DFT results

compound & symmetry & case & method & remark & result & observed \\
\hline
HfZrSe2Te2 & C2/m & sheet, 2 layers & PBE+D3(BJ) & - & cleaving energy 0.5 J m⁻² & - \\
Ti2MoCN2 & P3m1 & on the lattice of Ti2HfCN2 & DFT (LDA) & - & near-Fermi-level density of states (DOS, window half-width ≈ 0.2 eV) 0.522 states/eV per atom & - \\
LaCdSb$_{2}$ & P4/nmm & - & DFT (r2SCAN) & - & volume 28 Å^3/atom & - \\
rhombohedral Bi & R$\bar{3}$m & - & DFT-PBE & - & volume 37 Å^3/atom & volume = 35.39 Å³/atom (diffraction) \\
LiV$_{2}$H$_{6}$ & I4/mmm & - & hybrid DFT (HSE06) & - & calculated bandgap 0.0 eV & - \\
RbCuHgS$_{2}$ & I$\bar{4}$m2 & - & hybrid DFT (HSE06) & - & calculated minimum direct band gap 1.58 eV & - \\
FeAsSe & P2/m & - & DFT (r2SCAN) & - & largest local moment 1.10 Bohr magnetons; magnetization 0.00 T; abs(P(E$_{F}$)) 19 %; energy change from FM to the most stable non-FM ordering -31 meV per magnetic atom & - \\
Fe$_{3}$(H$_{2}$PO$_{4}$)(PO$_{4}$)(OH)$_{5}$·H$_{2}$O & Cm & - & r2SCAN+rVV10 & - & formation energy -1.6 eV/atom & - \\
dolomite-type SrSn(BO$_{3}$)$_{2}$ & - & - & PET-OMAD, quasi-harmonic to first order (on a structure that the potential relaxed and DFT didn't) & - & mean linear thermal expansivity at 300 K calculated with a machine-learned force field (MLFF) 0.4 10⁻⁶/K; average linear CTE (300–1000 K, MLIP) 1.5 10⁻⁶/K; MLIP-predicted mode-averaged Gruneisen parameter at T = 300 K 0.06; linear thermal expansion coefficient along the a axis at 300 K from a machine-learning potential 4.1 10⁻⁶/K; b-axis CTE at 300 K (ML potential) 4.1 10⁻⁶/K; MLIP-predicted c-axis CTE at 300 K -6.9 10⁻⁶/K & - \\
Li$_{2}$BeB & P$\bar{3}$m1 & - & DFT-PBE & - & volume 13 Å^3/atom & - \\
ordered In$_{0.25}$Al$_{0.125}$Ga$_{0.625}$ & Fmmm & Ga-site Hg ($\mathrm{Hg_{Ga}}$) (12-fold site), doped with 5% mercury & DFT-PBE & - & a-axis lattice constant 6.173 angstrom; unit cell dimension b 8.047 angstrom; lattice parameter c 13.53 angstrom; average bond length at the dopant site (12 nearest neighbors) 3.100 angstrom; relative change in volume per atom 1.233 % & - \\
LuOF & P4/nmm & - & DFT (r2SCAN) & - & volumetric mass density 8.92 g/cm3; decomposition energy ΔE$_{d}$ (compound minus competing phases) 113 meV/atom; E$_{coh}$ per atom 6.72 eV/atom & - \\
quartz (SiO$_{2}$) & P3$_{1}$21 & uniaxial strain ε = +1.2% along [0001] & PBEsol+D3 & - & volume 12 Å^3/atom & unstrained SiO2 (P3221): volume = 12.58 Å³/atom (298 K, diffraction) \\
LiIr$_{2}$Ge & Fm$\bar{3}$m & - & DFT (r2SCAN) & - & ρ(300 K) for 8 nm × 8 nm wire from r2SCAN 12.3 micro-ohm cm & - \\
Pa$_{3}$RuPt$_{2}$P$_{3}$ & P$\bar{6}$m2 & - & DFT-PBEsol & - & volumetric mass density 13.01 g/cm3; density of states at the Fermi energy 0.62 per eV per atom & - \\
BiHg$_{2}$BeF$_{7}$ & P1 & - & hybrid DFT (HSE06) & - & static dielectric constant 22 & - \\
HgSb$_{2}$O$_{6}$ & P$\bar{3}$1m & - & DFT (r2SCAN) & - & CBM effective mass 0.22 m0 & - \\
cubic CsCdCl$_{3}$ & Pm$\bar{3}$m & 0.5 GPa & WC & - & calculated minimum direct energy gap 2.171 eV & CsCdCl3 (P63/mmc) at ambient pressure: optical gap = 4.75 eV (optical absorption) \\
W2Mo2TcN3 & P3m1 & - & DFT-PBEsol & metallic, and in good metals electrons carry most of the heat & average sound velocity v$_{m}$ 4.11 km s⁻¹; maximum sound velocity over all directions 7.54 km s⁻¹; slowest speed of sound in any crystal direction 3.37 km s⁻¹; polycrystalline acoustic impedance 88.0 MRayl; amorphous limit of the lattice thermal conductivity at 300 K from the Cahill model 1.27 W m⁻¹ K⁻¹ & - \\
ordered BaIn$_{1.5}$Ga$_{0.5}$ & Cm & - & DFT (r2SCAN) & - & formation energy -0.6 eV/atom & - \\
KBaPtF7 & P1 & - & hybrid DFT (HSE06) & - & calculated bandgap 4.8 eV & - \\
K$_{2}$LiVBr$_{6}$ & C2/m & - & r2SCAN+rVV10 & - & volumetric mass density 3.61 g/cm3; decomposition energy ΔE$_{d}$ (compound minus competing phases) -3 meV/atom; E$_{coh}$ per atom 3.34 eV/atom & - \\
CrN & Pm$\bar{3}$m & - & DFT-PBE & - & formation energy -0.2 eV/atom & CrN (Fm-3m): formation enthalpy = -117 kJ/mol (298 K) \\
CdBr$_{2}$ & P$\bar{3}$m1 & - & r2SCAN+rVV10 & - & magnetic moment 0.0 μB/atom & - \\
Ba$_{3}$Mg$_{4}$Cd$_{2}$As$_{6}$ & P31m & - & DFT (r2SCAN) & - & volumetric mass density 4.81 g/cm3; decomposition energy ΔE$_{d}$ (compound minus competing phases) -1 meV/atom; E$_{coh}$ per atom 3.20 eV/atom & - \\
YSe & P$\bar{6}$m2 & - & DFT (r2SCAN) & - & volume 25 Å^3/atom & YSe (Fm-3m): volume = 23.19 Å³/atom (diffraction) \\
MgSiN2 & P3m1 & +0.5% biaxial strain in the (0001) plane & RPBE & - & static dielectric constant 10 & unstrained MgSiN2 (Pna21): static permittivity = 10 (powder) \\
Sr$_{7}$Ag$_{3}$ & P6$_{3}$mc & - & DFT-PBEsol & - & direction-averaged CLTE (PBEsol, full QHA, T = 300 K) 21.5 10⁻⁶/K; magnitude ratio of negative to positive mode contributions to the CTE at 300 K (PBEsol) 0.0 %; PBEsol adiabatic pressure derivative of temperature (∂T/∂p)_S at 300 K 16.3 K/GPa & - \\
ordered InP$_{0.75}$As$_{0.25}$ & I$\bar{4}$2m & - & DFT (LDA) & - & hole effective mass (harmonic mean over directions) 0.073 m0; Hill shear modulus 32.97 GPa; Young's modulus (Voigt–Reuss–Hill average) 85.32 GPa; elastic modulus C$_{11}$ 97.47 GPa; elastic modulus C$_{12}$ 54.72 GPa & - \\
LuOI & P4/nmm & - & r2SCAN+rVV10 & - & mean valence-band hole mass parallel to the layers 0.46 m0 & - \\
Ni$_{2}$Ga$_{3}$ & P$\bar{3}$m1 & - & PET-OMat-S (machine-learned potential) & - & formation energy -0.4 eV/atom & - \\
β-As$_{2}$Te$_{3}$ & - & - & r2SCAN+D4 & - & energy of exfoliation 18.2 meV/Å² & - \\